Experimental results

Task: give the experimental result for Sc2MnS4 (Fd-3m, 56 atoms per cell, 1.6 K, neutron powder diffraction).
Answer: cell volume V 1191 Å³

Task: give the experimental result for C3H2P2NCl4 (P21/c, 48 atoms per cell, 100 K, diffraction).
Answer: cell volume V 892.9 Å³

Q: What cell volume V has been measured for Pr2Mo2C3 (P21/c, Z = 4, diffraction)?
A: 438.4 Å³.

Q: What cell volume V has been measured for Ta2C (β, hexagonal, P-3m1, 3 atoms per cell)?
A: 41.18 Å³.